Calculations on Ta3V7Si6 (space group P-62m, hexagonal) with DFT-r2SCAN yield an ωp of 1.84 eV, a vF,rms of 1.80 ×10⁵ m/s, a product of electrical resistivity ρ and carrier mean free path λ of 28.8 ×10⁻¹⁶ Ω m², a smallest principal plasma frequency of 1.60 eV, a max. plasma freq. of 2.24 eV and a product of resistivity and electron mean free path along the most favourable axis of 19.5 ×10⁻¹⁶ Ω m².
With r²SCAN with HSE06 band edges, we obtain for a Zr-for-La substitution in La6MoO12 (space group R-3, rhombohedral) (remark: further charges may be stable) an E_ZPL (hole capture, initial charge 0) of 2.70 eV, a lattice reorganization energy λ (h⁺ capture, initial q = 0) of 0.92 eV, an average phonon energy ⟨ħω⟩ for hole trapping at a defect of charge 0 of 65 meV, a lower bound to the Huang-Rhys S factor for hole capture at a centre in charge state 0 of 14.1, a classical barrier for nonradiative hole capture in charge state 0 of 0.87 eV and a luminescence peak if a centre of charge 0 captures a hole radiatively of 1.78 eV.
Calculations on La3MnAlS7(11-20) surface (space group P63, hexagonal) (outermost layer La, subsurface LaS2) with DFT-r2SCAN yield an averaged surface energy E_surf of 0.77 J/m2, an occupied surface-state level above the bulk VBM of 0.24 eV and an isotropic part of the mean tensile surface stress of 0.3 N/m.
Calculations on La2Te4O11 (space group C2/c, monoclinic) with DFT-r2SCAN yield a specific heat capacity at constant volume cV (T = 298 K) of 0.352 kJ/(kg K).
Calculations on SrRhPtSi2 (space group I-4m2, tetragonal) with DFT-r2SCAN yield an average QTAIM atomic volume of Sr of 16.7 Å³, an average QTAIM atomic volume of Rh of 19.3 Å³, an average QTAIM atomic volume of Pt of 22.9 Å³ and an average QTAIM atomic volume of Si of 15.3 Å³.
With HSE06 with spin–orbit coupling, we obtain for the CdSe/CdTe0.3125Se0.6875 interface, strained to Zn0.125Cd0.875Se (001) a band offset CBM(CdSe0.6875Te0.3125) − CBM(CdSe) of 0.128 eV, a band offset VBM(CdSe) − VBM(CdSe0.6875Te0.3125) of -0.443 eV, a calculated bandgap of CdSe of 1.37 eV and a calculated bandgap of CdTe0.3125Se0.6875 of 1.06 eV.
Calculations on Fe5Co3 (space group R-3m, rhombohedral) with DFT-r2SCAN yield an E_f of -0.18 eV atom⁻¹.
Calculations on Ba3Ga(BO3)3 (space group R-3, rhombohedral) with DFT-r2SCAN yield an avg. on-site spring constant k of Ba of 117 N/m, an avg. on-site spring constant k of Ga of 239 N/m, an avg. on-site spring constant k of B of 592 N/m and an avg. on-site spring constant k of O of 291 N/m.
With DFT-r2SCAN, we obtain for Al11O15N (space group P1, triclinic) (at 300 K) a lattice heat conductivity of 28 W m⁻¹ K⁻¹, a kL (no isotope scattering) of 29 W m⁻¹ K⁻¹, a κph with boundary scattering for 100 nm grains of 13 W m⁻¹ K⁻¹, a phononic thermal diffusivity of 10 mm²/s, a constant-volume heat capacity of 2.86 MJ/(m³ K) and a heat-capacity-weighted relative anharmonic linewidth (% of phonon frequency) of 0.72.
Calculations on TiMoBi (space group Cmcm) with r²SCAN+rVV10 yield a calculated monolayer band gap of 0.00 eV.
With DFT-r2SCAN, we obtain for Sc6PtP2Se3 (space group C2/m, monoclinic) a R at λ = 450 nm of 34 %, a R at λ = 550 nm of 26 %, a R at λ = 633 nm of 29 % and a R at λ = 650 nm of 29 %.
With DFT-r2SCAN, we obtain for TiAu6In2 (space group C2/m, monoclinic) a g(EF) of 0.40 per eV per atom.
With r²SCAN+rVV10, we obtain for MgCdTe2 (space group I-42d, tetragonal) a per-axis rms displacement of Mg atoms from equilibrium at 298 K of 0.143 Å, a per-axis rms displacement of Cd atoms from equilibrium at 298 K of 0.152 Å and a per-axis rms displacement of Te atoms from equilibrium at 298 K of 0.131 Å.
Calculations on Y3Os8B6 (space group Fmmm, orthorhombic) with DFT-r2SCAN yield a R at λ = 450 nm of 42 %, a R at λ = 550 nm of 52 %, a R at λ = 633 nm of 60 % and a R at λ = 650 nm of 60 %.
Calculations on Cu2GeS2Se (space group Imm2, orthorhombic) with DFT-PBEsol yield a cell volume per atom of 18.9 Å³ per atom.
Calculations on hexagonal gallium telluride with r²SCAN+rVV10 yield an avg. on-site spring constant k of Ga of 133 N/m and an avg. on-site spring constant k of Te of 111 N/m.
As measured, unstrained GeO2 (rutile-type, P42/mnm) has a highest zone-centre phonon of 873 cm⁻¹ (300 K, micro-Raman spectroscopy). With DFT-PBEsol, we obtain for cristobalite-type germanium dioxide (space group P41212, tetragonal) (+3% biaxial strain in the (110) plane, other dimensions held) (remark: without LO-TO splitting) a maximum zone-center phonon frequency (no LO-TO splitting) of 918 cm-1.
Calculations on NiTi2NbN5 (space group Cm, monoclinic) with DFT-r2SCAN yield a calculated density of 5.42 g/cm³ and a cohesive energy Ec of 6.02 eV atom⁻¹.
With DFT-r2SCAN, we obtain for YNi2Ga(11-20) surface (space group P63/mmc, hexagonal) (10.2 Å film) a DOS within ~0.2 eV of EF of 0.627 states/eV per atom.
With DFT-r2SCAN, we obtain for Zr3Co2Ge3 (space group Cmcm) a Zr 4d partial density of states at the Fermi level per eV per Zr atom of 0.80, a Co 3d partial density of states at the Fermi level per eV per Co atom of 0.81, a Ge 4s partial density of states at the Fermi level per eV per Ge atom of 0.008 and a Ge 4p partial density of states at the Fermi level per eV per Ge atom of 0.11.
Calculations on K3Mn2InCl9 (space group P-3m1) with r²SCAN+U+rVV10 yield a nearest-neighbour Mn–Cl distance of 2.48 Å, a nearest-neighbour In–Cl distance of 2.67 Å and a nearest-neighbour K–Cl distance of 3.55 Å.
With DFT-HSE06, we obtain for Mg6SnO8 (space group Fm-3m, cubic) (+1.5% biaxial strain in the (001) plane) an effective mass of electrons of 0.35 m_e.
Calculations on 6H-Ba3ZnSb2O9 with B3LYP (remark: of the electrons alone, at long wavelengths) yield a refraction index of 1.94 and a n_max − n_min of 0.0366.
With PET-OMat-S (machine-learned potential), we obtain for Li2MgZnN2 (space group R3m, rhombohedral) a bulk modulus B0 of 106 GPa.
Calculations on Fe2VO3(PO4) (space group Cm, monoclinic) with DFT-HSE06 yield a clamped-ion dielectric permittivity ε(∞) of 4.24, a refraction index of 2.06, a n_max − n_min of 0.157, a below-gap reflectance of 0.120 and an electronic polarizability of 15.8 Å³ per formula unit.
With r²SCAN+rVV10 with HSE06 band edges, we obtain for a SnSe2(0001) (P-3m1)/BiO2(111) (C2/c) junction a band offset VBM(SnSe2) − VBM(BiO2) of 0.930 eV and a band offset CBM(SnSe2) − CBM(BiO2) of -0.110 eV.
Calculations on CaFeInO4 (space group Cmcm, orthorhombic) with DFT-HSE06 yield a calculated smallest valence-to-conduction band separation at the same k-point of 3.14 eV.
Calculations on Al5P2As3 (space group I-4m2, tetragonal) with PET-MAD-S 1.6 (machine-learned potential) yield an E_f of -0.66 eV atom⁻¹.
With DFT-r2SCAN, we obtain for Y2Pd3ZnSn4 (space group P-4m2) an ωp of 4.32 eV, a vF,rms of 6.48 ×10⁵ m/s, a product of electrical resistivity ρ and carrier mean free path λ of 18.0 ×10⁻¹⁶ Ω m², a smallest principal plasma frequency of 3.39 eV, a max. plasma freq. of 4.72 eV and a product of resistivity and electron mean free path along the most favourable axis of 15.2 ×10⁻¹⁶ Ω m².
With DFT-HSE06, we obtain for K3LiMgAlSbAs2 (space group Ibam, orthorhombic) a calculated smallest valence-to-conduction band separation at the same k-point of 1.79 eV and a calculated band-gap energy (incl. SOC) of 1.67 eV.
Calculations on Si on N's site in Al6C3N2 (space group R-3m) (in the growth that favours it most) with r²SCAN with HSE06 band edges yield a charge-state 0 formation energy (EF at the VB maximum) of 3.28 eV and a charge-state -1 formation energy (EF at the VB maximum) of 3.44 eV.
Calculations on Rb2Ca2Si3O9 (space group Pc, monoclinic) with DFT-HSE06 yield a calculated smallest valence-to-conduction band separation at the same k-point of 5.81 eV and a calculated band-gap energy (incl. SOC) of 5.79 eV.